Computed values

| Formula | Symmetry | Case | Functional | Remark | Result | observed |
|---|---|---|---|---|---|---|
| BaCu$_2$Rh | R3m, #160 | - | DFT (r2SCAN) | - | energy of formation -0.12 eV/atom | - |
| YbNiGa2 | Cmcm | - | DFT (r2SCAN) | - | quadrupole coupling size (Ga) 27.5 MHz; highest NQR line (Ga) 13.8 MHz | - |
| Al$_8$BIr$_4$ | I4$_1$/acd, #142 | - | DFT (r2SCAN) | - | states at the Fermi level 0.32 per eV per atom | - |
| Ba$_2$GeSe$_2$Te$_2$ | Pnma, #62 | - | G0W0@r2SCAN (with r2SCAN's spin-orbit coupling added) | - | calculated least direct gap by G0W0 with spin-orbit coupling 2.20 eV; calculated excess of the least direct gap over the band gap by G0W0 with spin-orbit coupling 0.00 eV | - |
| AgBiGe$_2$O$_6$ | C2/c, #15 | - | DFT (r2SCAN) | - | electron mass (at 7° from c) 0.54 m_e; electron mass (at 7° from the normal to the bc plane) 1.8 m_e; electron mass (along b) 3.0 m_e | - |
| BaLa$_4$Sr$_4$ | I4/mmm, #139 | - | SevenNet-l3i5 (machine-learned potential) | - | volume 45.8 Å³/atom | - |
| B$_2$Bi$_2$Rh$_6$Sn$_3$ | P-62m, #189 | - | DFT (r2SCAN) | - | quadrupole coupling size (Bi) 384 MHz; highest NQR line (Bi) 64.0 MHz | - |
| AlCFeY$_2$ | P4/mmm, #123 | - | r2SCAN with spin–orbit coupling | - | orbital moments (spins along c, Fe) 0.054 μB | - |
| Ag3Au6Al | P21/m | - | hybrid DFT (HSE06) | - | calculated band gap 0.00 eV | - |
| CuMgZn | Imma, #74 | - | DFT (r2SCAN) | - | density of states within about 0.2 eV of the Fermi level 0.236 states/eV per atom; Drude plasma energy (mean over directions) 6.518 eV; resistivity times mean free path, ρλ (mean over directions) 12.28 10⁻¹⁶ Ω m² | - |
| BaPt4Cd | F-43m | - | PET-OMat-S (machine-learned potential) | - | lowest optical phonon at the zone centre (negative if imaginary) 57.36 cm⁻¹ | - |
| strontium carbonate | C2/m, #12 | - | DFT (r2SCAN) | - | volume 13.5 Å³/atom | SrCO3 (Pnma): volume = 12.84 Å³/atom (diffraction) |
| LaSb$_2$Zr | R-3m, #166 | - | r2SCAN+rVV10 | - | plasma frequency 3.72 eV; rms Fermi velocity 5.20 ×10⁵ m/s; resistivity times mean free path 19.5 ×10⁻¹⁶ Ω m²; lowest plasma frequency 3.64 eV; highest plasma frequency 3.76 eV; resistivity times mean free path along best axis 19.1 ×10⁻¹⁶ Ω m² | - |
| Pb2MgTeO6 | Fm-3m | - | DFT (r2SCAN) | - | mean electronic permittivity 5.11 | - |
| Ba$_2$CuPt$_4$Sn$_3$ | P-4m2, #115 | - | DFT (r2SCAN) | - | states at the Fermi level per eV per atom of its element (Ba 5d) 0.49; states at the Fermi level per eV per atom of its element (Pt 5d) 0.31; states at the Fermi level per eV per atom of its element (Cu 3d) 0.14; states at the Fermi level per eV per atom of its element (Sn 5s) 0.056; states at the Fermi level per eV per atom of its element (Sn 5p) 0.62 | - |
| Fe$_2$FrTe$_3$ | Cmcm, #63 | - | r2SCAN+rVV10 | - | electron density of states mass 5.8 m_e; effective density of conduction states at 300 K 3.5e+20 per cm³; distance to the next conduction band of its spin 0.00 eV; hole mass 1.2 m_e; hole density of states mass 1.9 m_e; effective density of valence states at 300 K 6.3e+19 per cm³ | - |
| GaInSi$_2$Sr$_3$ | Imm2, #44 | - | DFT (r2SCAN) | - | mean Bader basin volume (Sr) 21.7 Å³; mean Bader basin volume (In) 31.3 Å³; mean Bader basin volume (Ga) 26.4 Å³; mean Bader basin volume (Si) 38.5 Å³ | - |
| Fe$_4$Ge$_2$Lu | Pnnm, #58 | - | DFT (r2SCAN) | - | plasma frequency 3.11 eV; rms Fermi velocity 3.48 ×10⁵ m/s; resistivity times mean free path 20.1 ×10⁻¹⁶ Ω m²; lowest plasma frequency 2.62 eV; highest plasma frequency 3.46 eV; resistivity times mean free path along best axis 18.6 ×10⁻¹⁶ Ω m² | - |
| Ba2CoMoO6 | Fm-3m | (100) surface, ending in CoMoO4 over O, from the bulk band edges | r2SCAN+U | - | surface ionization energy 6.30 eV | - |
| MgHgSn2P4 | I-4 | at 600 K | r2SCAN+rVV10 | - | lattice thermal conductivity (a) 1.9 W/(m K); lattice thermal conductivity (b) 1.9 W/(m K); lattice thermal conductivity (c) 1.5 W/(m K) | - |
| CaScAsO | Pmma | - | DFT (r2SCAN) | - | energy above hull 75 meV/atom; cohesive energy 5.34 eV/atom; density 3.54 g/cm³ | - |
| ScTaSi2O8 | I-4m2 | at 300 K | DFT (r2SCAN) | - | lattice thermal conductivity 15 W/(m K); isotopically pure lattice thermal conductivity 16 W/(m K); lattice thermal conductivity in 100 nm grains 9.3 W/(m K); lattice thermal diffusivity 5.9 mm²/s; isochoric heat capacity 2.63 MJ/(m³ K); heat capacity weighted anharmonic linewidth percent of frequency 1.0 | - |
| Ag$_2$SiS$_3$(001) with a Cr(100) overlayer | - | - | r2SCAN+rVV10 with HSE06 band edges | this method failed a lab check: a barrier's change between two metals on one substrate | electron barrier 1.27 eV; hole barrier 1.23 eV | - |
| NaO$_4$V$_2$ | C2/c, #15 | - | r2SCAN+U | - | energy of formation -2.40 eV/atom | - |
| glassy Nb$_{24}$Ni$_{69}$W$_7$ | - | - | DFT (r2SCAN) | a learned potential made the glass | density 9.909 g/cm³; formation energy -0.059 eV/atom | - |
| niobium tetraiodide | Cmc2$_1$, #36 | - | r2SCAN+rVV10 | - | volume 36.1 Å³/atom | - |
| C8H12O3 | P-1 | - | r2SCAN+rVV10 shifted to the HSE06 gap | - | onset of direct absorption at 1 per μm 6.70 eV; calculated onset above band gap 0.01 eV; onset of direct absorption at 10 per μm 7.64 eV; direct absorption at 589 nm 0.00 per μm; efficiency of an ideal solar cell 0.5 μm thick by direct absorption 0.0 % | - |
| CsErS$_4$Si | P2$_1$2$_1$2$_1$, #19 | temp. 300 K | r2SCAN+rVV10 | - | cubic forces at classical thermal displacements percent of harmonic 17; four phonon percent of heat carrying phonons scattering 11; tunnelling percent of conductivity 11 | - |
| CoHfKS$_3$ | P2$_1$/m, #11 | - | DFT (r2SCAN) | - | hole mass (along b) 1.7 m_e; hole mass (at 6° from [101]) 11 m_e; hole mass (at 2° from [10−1]) 38 m_e | - |
| BiCaFeLaO$_6$ | Pc, #7 | - | DFT (r2SCAN) | - | states at Fermi level with spin-orbit coupling 0.07 per eV per atom | - |
| BBa$_2$BrO$_3$ | P-3m1, #164 | - | DFT (r2SCAN) | - | isochoric specific heat at 298 K 0.326 J/(g K) | - |
| Br$_4$Cs$_2$Se | I4/mmm, #139 | - | r2SCAN+rVV10 | - | field gradient Vzz (Br) 39.2 ×10²¹ V/m²; field gradient's asymmetry (Br) 0.01; quadrupole coupling size (Br) 292 MHz; highest NQR line (Br) 146 MHz | - |